Laboratory data

| composition | unit cell volume [Å³], measured |
|---|---|
| CoTe (B8, P63/mmc, 4 atoms per cell) | 70.01 |
| CuI (γ, zinc blende, F-43m, Z = 4, 298 K) | 222.4 |
| BaCeO3 (Pnma, 20 atoms per cell, diffraction) | 340.1 |
| Mg2SiO4 (Fd-3m, 56 atoms per cell, powder X-ray diffraction) | 524.5 |
| NdZn2 (Imma, Z = 4, diffraction) | 257.3 |
| C12H8N (Cm, Z = 4, 120 K, diffraction) | 808.8 |
| Cs4PbCl6 (R-3c, hexagonal axes, 66 atoms per cell) | 2504 |
| In (tetragonal, I4/mmm, 2 atoms per cell, 299 K) | 52.29 |
| MoSi2 (P6222, Z = 3, powder XRD) | 120.5 |
| Ti(CoO2)2 (alloy, Fd-3m, 56 atoms per cell, synchrotron powder XRD) | 602.8 |
| C9H7CrNO3 (P-1, 42 atoms per cell, 150 K, diffraction) | 455.5 |
| Cs2LiScBr6 (2L, P-3m1, 10 atoms per cell, powder X-ray diffraction) | 327.3 |
| K2SrTa2O7 (I4/mmm, Z = 2, powder X-ray diffraction) | 346.1 |
| U3Si (Pm-3m, Z = 1, diffraction) | 82.09 |
| LaP3H6O12 (P-6, Z = 1, 298 K, diffraction) | 240 |
| SiC (21R, R3m, hexagonal axes, 42 atoms per cell) | 434.2 |